formula	symmetry	case	theory	remark	computed electronic band gap [eV]	expt.
La₂LuScO₆	#187	(112̄0) slab, 7.5 Å thick film	hybrid DFT (HSE06)	-	4.13	-
YB₂C	#55	-	MS-B86bl	-	0.00	-
M'-yttrium tantalate	#13	-	r2SCANh	-	5.50	band gap 5.1 eV (powder, absorption edge and luminescence excitation)
SrPaCl6	C2/m	-	hybrid DFT (HSE06)	-	3.29	-
Sr₂Nb₂O₇ (strontium pyroniobate)	#36	biaxial ε_∥ = -1.5%, (001) plane	DFT (r2SCAN)	-	3.32	unstrained Sr2Nb2O7 (layered perovskite, Cmc21): band gap 3.9 eV
C₂Cl₆Zn	#14	external pressure of 2 GPa	HSE12	-	5.07	-
NaPSe4	Ama2	-	hybrid DFT (HSE06)	-	0.80	-
RbPb₂I₄Br	#14	-	hybrid DFT (HSE06)	-	3.30	-
Cd₂(SO₄)S	#122	-	hybrid DFT (HSE06)	-	4.11	-
Sc₄Co	#87	biaxial ε_∥ = +1%, (100) plane	hybrid DFT (HSE06)	-	0.00	-
AgZn₂GaSe₄	#121	uniaxially strained by -2.4% along [110]	r2SCAN+D4	-	1.31	-
Mg₂YGa₄	#15	(100) slab, 8.1 Å thick film	hybrid DFT (HSE06)	-	0.00	-
GdSiO₃(OH)	#14	-	hybrid DFT (HSE06)	-	6.44	-
LiBa₃NbO₆	#167	-	DFT (r2SCAN)	-	3.57	-
HfSnO₄	#119	-	DD-PBE0	-	5.73	-
Pb₄Zr₃TiO₁₂ (PZT 75/25)	#107	-	GW (G₀W₀@r2SCAN)	-	3.78	-
CeCrS₃	#62	-	DFT (r2SCAN)	-	0.26	-
Na₂EuGe₆O₁₄	#5	-	hybrid DFT (HSE06)	-	0.56	-
LiMg₂AtO₆	#146	-	DFT (r2SCAN)	-	1.83	-
GaAl₃InBAs₆	#8	-	r2SCAN+D3(BJ)	-	0.60	-
La₂IrRhB₂N₂	#115	(001) slab, 7.5 Å thick film	rev-vdW-DF2	-	0.00	-
Zn₃Al₄Cr₂O₁₂	#12	-	hybrid DFT (HSE06)	-	5.18	-
C₈H₁₁NO₃S₂	#2	-	hybrid DFT (HSE06)	-	3.61	-
CaTlO₆Br	#149	-	DFT (r2SCAN)	doubtful: two programs disagree under PBEsol	1.30	-